Computed values

Task: estimate the DFT-PBEsol result for a (001) thin film of PdAu2Cu2Zn2 (thickness: approx. 12 Å, indexing: ordered cell) (remark: doubtful).
Answer: density of states within about 0.2 eV of the Fermi energy 0.309 states/eV per atom

Q: What does DFT (r2SCAN) give for CsLu(BH4)4 (I41/a)?
A: The electron band mass is 1.90 m_e.

Task: estimate the DFT (r2SCAN) result for ordered CuIn0.5Al0.5S2 (I-4).
Answer: stiffness coefficient c11 105 GPa, stiffness coefficient c12 65.5 GPa, stiffness coefficient c13 68.2 GPa, stiffness coefficient c33 107 GPa, stiffness coefficient c44 44.3 GPa and stiffness coefficient c66 43.1 GPa

Task: estimate the r2SCAN+rVV10 result for RbY5Se8 (C2/m).
Answer: Vzz(Rb) -3.36 ×10²¹ V/m², asymmetry parameter of the electric field gradient at Rb 0.72, modulus of the rubidium nuclear quadrupole coupling e²Qq/h 10.8 MHz and highest ν_NQR(Rb) 5.87 MHz

Task: estimate the r2SCAN+rVV10 result for a vertical MoO3/BiOBr heterostructure of monolayers.
Answer: adhesion energy 7.98 meV/Å², interlayer distance d 3.02 Å and interface dipole (ID) -0.0662 eV

Task: estimate the r2SCAN+rVV10 result for cubic LaPt2(111) grown on orthorhombic InGaN2(010) [wurtzite (10-10)] (remark: this method failed a lab check: work of separation).
Answer: work of separation per unit area 2.78 J/m^2

Q: What does r2SCAN+rVV10 give for BaSr2MgO (P4/mmm)?
A: The interband ε2 at 0.5 eV is 37, the interband ε2 at 0.75 eV is 23, the interband ε2 at 1 eV is 14, the interband ε2 at 1.25 eV is 11, the interband ε2 at 1.5 eV is 9.2 and the interband ε2 at 2 eV is 6.5.

Q: What does DFT (r2SCAN) give for Na4Sc3AlS8 (R-3m)?
A: The Eg (r2SCAN, no SOC) is 1.87 eV.

Q: What does r2SCAN+rVV10 with HSE06 band edges give for Li on Cd's site in wurtzite CdSe (P63mc) (in the growth that favours it most)?
A: The energy of defect formation with the Fermi level at the gap centre is 0.37 eV.

Q: What does DFT (r2SCAN) give for ZrTe (P4/nmm)?
A: The lowest zone-center optical phonon frequency (negative if imaginary) is 53.41 cm⁻¹.

Q: What does r2SCAN+rVV10 give for a (21-31)-oriented NF3 surface (P6_3mc)?
A: The E_surf is 0.09 J/m^2.

Q: What does DFT (r2SCAN) give for B2 AuZn (Pm-3m)?
A: The cell volume per atom is 15.6 Å³ per atom.
When it is measured, the volume is 15.58 Å³/atom (diffraction).

Q: What does r2SCAN+rVV10 give for K2MgSn2S6 (C2/m) (at 600 K)?
A: The frequency at 50% cumulative lattice thermal conductivity is 48 cm⁻¹ and the frequency at 90% cumulative lattice thermal conductivity is 159 cm⁻¹.

Task: estimate the r2SCAN + spin-orbit coupling result for holes in Ba5Ti2N6 (P-1).
Answer: thermoelectric power at 600 K and a carrier density of 1e+18 cm⁻³ 758 μV K⁻¹, thermoelectric power at 600 K and a carrier density of 1e+19 cm⁻³ 559 μV K⁻¹, thermoelectric power at 600 K and a carrier density of 1e+20 cm⁻³ 361 μV K⁻¹ and thermoelectric power at 600 K and a carrier density of 1e+21 cm⁻³ 160 μV K⁻¹

Task: estimate the DFT (r2SCAN) result for CaBi2TeO8 (Cmmm).
Answer: calculated band-gap energy 0.00 eV

Task: estimate the r2SCAN + spin-orbit coupling result for SrRh2F11 (I4/mcm).
Answer: magnetocrystalline anisotropy constant 5.10 MJ/m³, magnetocrystalline anisotropy (MCA) 3.4 meV per magnetic atom and spin part of the magnetisation 0.16 T

Q: What does DFT-PBEsol give for a (11-20)-oriented PtNiAl3 surface (P3m1) (8.2 Å thick film)?
A: The E_surf is 1.71 J/m^2.

Task: estimate the BLYP result for CsCo2P2 (I4/mmm).
Answer: lowest zone-center optical phonon frequency (negative if imaginary) 62.49 cm⁻¹

Q: What does HSE06 + spin-orbit coupling give for mobile electrons in YAgSn2Se4 (P2/m)?
A: The (PF/τ)_max (300 K) is 17 ×10¹⁰ W/(m K² s), the (PF/τ)_max (600 K) is 46 ×10¹⁰ W/(m K² s) and the (PF/τ)_max (900 K) is 78 ×10¹⁰ W/(m K² s).

Q: What does DFT (r2SCAN) give for Li4MgCd3 (P-4m2)?
A: The Drude plasma energy ħΩ_p is 6.72 eV, the RMS Fermi velocity is 9.95 ×10⁵ m/s, the λ × ρ0 is 11.3 ×10⁻¹⁶ Ω m², the lowest free-carrier plasma energy is 6.40 eV, the maximum plasma energy ħω_p is 6.87 eV and the ρ × λ (best axis) is 10.7 ×10⁻¹⁶ Ω m².

Task: estimate the DFT (r2SCAN) result for KMg2SbP (P4/nmm).
Answer: minimum ħω_p over polarizations 0.51 eV, ratio of the second-largest to the largest principal plasma energy 1, solar-weighted absorptance of a planar surface 53 %, −ε′/ε″ (1064 nm) 4.94, reflectance at 1064 nm 70 % and reflectivity difference ΔR between polarisations at λ = 1064 nm 71 points

Q: What does r2SCAN+rVV10 shifted to the HSE06 gap give for K2SrCeTe4 (P2/m)?
A: The calculated absorption onset relative to the band gap is 0.45 eV, the photon energy at which the direct absorption coefficient reaches 10 μm⁻¹ is 1.94 eV, the direct optical absorption coefficient α at λ = 589 nm is 24 per μm and the photovoltaic efficiency limit of a 0.5 μm film from direct optical transitions is 20.4 %.

Task: estimate the DFT-PBEsol result for a Li substitutional on Nb in C15 NbCo2 (Fd-3m) (substitution level 1/8).
Answer: energy of substitution 1.07 eV

Q: What does DFT (r2SCAN) give for Zr8Ru3Pd (P4/mmm)?
A: The cell volume per atom is 19.3 Å³ per atom.

Task: estimate the DFT (r2SCAN) result for Na2MnNpS4 (P2/m).
Answer: electron band mass 5.10 m_e

Q: What does derived from r2SCAN and from diffusion Monte Carlo on cohesion (with LDA's fixed nodes) give for alpha-B2O3 (P3_121)?
A: The cohesive energy density (CED) from diffusion quantum Monte Carlo is 0.733 eV/Å³.

Q: What does DFT (r2SCAN) give for Y4Pt3Sn (Pmm2)?
A: The average QTAIM atomic volume of Y is 15.8 Å^3, the average QTAIM atomic volume of Pt is 30.8 Å^3 and the average QTAIM atomic volume of Sn is 32.0 Å^3.

Task: estimate the PET-OMat-S (machine-learned potential) result for B2 MnRh.
Answer: B0 145 GPa

Task: estimate the DFT (r2SCAN) result for Ta4Nb5In (P4/mmm) (remark: metallic, and in good metals electrons carry most of the heat).
Answer: bulk modulus divided by modulus of rigidity 3.56, longitudinal sound velocity 4.51 km/s, speed of sound (transverse waves) 2.04 km/s, average elastic wave velocity vm 2.30 km/s, Debye temperature (ΘD) 259 K and minimum lattice thermal conductivity 0.69 W/mK

Q: What does DFT (r2SCAN) give for Mn3Ir (P4/mmm)?
A: The volumetric mass density is 10.4 g/cm³.
When Mn3Ir (L12 (AuCu3 type), Pm-3m) is measured, the density is 11070 kg/m³.

Task: estimate the DFT (r2SCAN) result for Sr3GeO5 (P4/ncc) (at 600 K).
Answer: cubic force at classical thermal amplitudes (% of harmonic) 23, percentage contribution of four-phonon processes to the scattering of heat-carrying phonons 24 and percentage contribution of tunneling to thermal conductivity 48

Q: What does optB88-vdW give for AlP3 (R-3m)?
A: The density of states within about 0.2 eV of the Fermi energy is 0.084 states/eV per atom.